K2 O2 Zn1 in Ibam by r2SCAN → stiffness coefficient c$_{44}$ 6.5 GPa, stiffness coefficient c$_{55}$ 9.3 GPa, stiffness coefficient c$_{66}$ 19.9 GPa
Mg4Rh2AlSi in P-6m2 by r2SCAN → shear modulus 52.3 GPa, elastic modulus 132 GPa, negative ratio of transverse to axial strain 0.26, calculated density 4.33 g/cm^3, inverse volume compressibility 86.5 GPa, universal anisotropy index A^U 0.36
PrAlO3 in R-3c by SCAN → volume 10.7 Å³/atom [experiment: volume = 10.78 Å³/atom (diffraction)]
Hg2SSe in I-42d, (110) surface, 6.4 Å film by r²SCAN+rVV10 → conduction band minimum below the vacuum level 4.60 eV
B1 Cl12 Sc7 in R3 by r2SCAN → EFG tensor eigenvalue V$_{zz}$ for B 0.019 ×10²¹ V/m², (V$_{xx}$ − V$_{yy}$)/V$_{zz}$ at the B site 0.00, B quadrupolar coupling constant C$_Q$ (absolute value) 0.019 MHz, highest B NQR frequency 0.009 MHz
Cd0.125Zn0.875O/Mg0.25Zn0.75O on GaN(10−10) by HSE06 + spin-orbit coupling → barrier height for electrons going from the first layer to the second layer 0.588 eV, calculated E$_g$(first layer) 2.134 eV, calculated E$_g$(second layer) 3.029 eV
Mg1 O12 Ru2 Sr6 in C2/m, Mössbauer signal from 99Ru nuclei by r2SCAN → isomer shift at Ru nuclei with respect to a metallic Ru absorber 0.09 mm/s, e²qQ for Ru 0.12 mm/s, EFG tensor eigenvalue V$_{zz}$ for Ru 1.49 ×10²¹ V/m², (V$_{xx}$ − V$_{yy}$)/V$_{zz}$ at the Ru site 0.44
Ge4 P4 Ru1 in P1 by HSE06 → calculated band gap 1.97 eV
Sr2Pt4CuSn3 in P-4m2 by r2SCAN → Sr 4d PDOS at E$_F$ (states/eV/Sr atom) 0.39, Pt 5d PDOS at E$_F$ (states/eV/Pt atom) 0.32, Cu 3d PDOS at E$_F$ (states/eV/Cu atom) 0.14, Sn 5s PDOS at E$_F$ (states/eV/Sn atom) 0.057, Sn 5p PDOS at E$_F$ (states/eV/Sn atom) 0.55
Bi1 Sb1 Te3 in P2$_1$/m by HSE06 + spin-orbit coupling → Seebeck coefficient at zero doping and 300 K with 1/τ(E) ∝ DOS(E) -364 μV/K, Seebeck coefficient at zero doping and 600 K with 1/τ(E) ∝ DOS(E) -253 μV/K, Seebeck coefficient at zero doping and 900 K with 1/τ(E) ∝ DOS(E) -178 μV/K
Ir1 Sc1 Ti1 in Pnma by r2SCAN → EFG tensor eigenvalue V$_{zz}$ for Sc -1.47 ×10²¹ V/m², (V$_{xx}$ − V$_{yy}$)/V$_{zz}$ at the Sc site 0.17, Sc quadrupolar coupling constant C$_Q$ (absolute value) 7.82 MHz, highest Sc NQR frequency 1.67 MHz, EFG tensor eigenvalue V$_{zz}$ for Ti 1.77 ×10²¹ V/m², (V$_{xx}$ − V$_{yy}$)/V$_{zz}$ at the Ti site 0.59
Cu1 O9 P2 Zn3 in C2/m by r2SCAN → mean Bader effective charge Q$_B$ of Cu 1.32 e, mean Bader effective charge Q$_B$ of Zn 1.39 e, mean Bader effective charge Q$_B$ of P 3.88 e, mean Bader effective charge Q$_B$ of O -1.47 e
As1 Nb1 Ru1 in F$\bar{4}$3m by PBEsol → enthalpy of formation -0.48 eV per atom
Li8 S6 Sb1 in R$\bar{3}$ by r2SCAN → first-neighbor distance r(Li–S) 2.39 Å, first-neighbor distance r(Sb–S) 2.65 Å
Ca1 O6 Ru1 V1 in P$\bar{3}$1c by r²SCAN shifted to the HSE06 gap → calculated onset energy in excess of the band gap E$_g$ 0.07 eV, direct-transition absorption onset at α = 10 × 10⁴ cm⁻¹ 2.68 eV, optical absorption coefficient for vertical transitions at a wavelength of 589 nm 0.00 per μm, ideal solar conversion efficiency of a 0.5 micron thick PV cell without phonon-assisted absorption 12.3 %
Ag1 Au1 Zn1 in P6$_3$/mmc by r2SCAN → enthalpy of formation -0.17 eV per atom